Compound	Space group	Case	Theory	Remark	Result	lab value
Ba3Y4O9	R32	free holes	HSE06 with spin–orbit coupling	The holes are so heavy that they may hop rather than move in bands, which the calculation assumes	max. power factor/τ (T = 300 K) 8.3 ×10¹⁰ W/(m K² s); max. power factor/τ (T = 600 K) 11 ×10¹⁰ W/(m K² s)	-
Fm-3m PbS(100) on Ia-3 Dy2O3(110)	-	-	r²SCAN+rVV10 with HSE06 band edges	4f levels left out	valence band offset (PbS relative to Dy2O3) 2.66 eV; conduction band offset (PbS relative to Dy2O3) -2.39 eV	-
LaCoO3	R-3c	-	HSE06	-	highest Γ-point phonon frequency without LO–TO splitting (HSE06) 741 1/cm; band strength A of the most intense infrared absorption with the HSE06 hybrid functional 1176 km/mol per formula unit; volume-normalized sum of all IR mode intensities calculated with HSE06 98.88 km/mol per Å³; HSE06 IR intensity ratio I_max/ΣI 22 %	highest zone-centre phonon 677 cm⁻¹ (Raman)
L12 Pt3Ag	-	uniaxial strain ∥ [001]: +1.6%, transverse dimensions constant	HSE06	-	lowest optical phonon frequency at Γ (imaginary shown as negative) 118.7 1/cm	-